HSE gives Sc3Ru2Zn (space group P4/mmm) a calculated band-gap energy of 0.00 eV.
GGA-PBEsol predicts that Ni2FeMn (11-20) (space group R3m) (7.3 Å film) (remark: doubtful) has a calculated band-gap energy of 0.00 eV.
MS2 gives α-quartz GeO2 (-2% uniaxial strain along [0001]) a calculated band-gap energy of 3.97 eV. When unstrained GeO2 (hexagonal, quartz type, P3121) is measured, the band gap is 6.6 eV.
HSE06+D3(BJ) predicts that ThK2Br6 (space group P-31m) (+1% uniaxial strain along [11-20]) (remark: doubtful: the k-points may have missed a band edge, or a crossing of bands) has a calculated band-gap energy of 5.57 eV.
LAK gives cubic CoGe a calculated band-gap energy of 0.00 eV. When CoGe (P213) is measured, the band gap is 0 eV (metallic, no gap).
r2SCAN+rVV10 gives C5H2Br2S3 (space group P2_1/c) a calculated band-gap energy of 2.84 eV.
HSE predicts that YTlK2F6 (space group R3) has a calculated band-gap energy of 6.28 eV.
HSE gives AlFeRu2 (space group Fm-3m) (spins up-up-down-down) a calculated band-gap energy of 0.00 eV.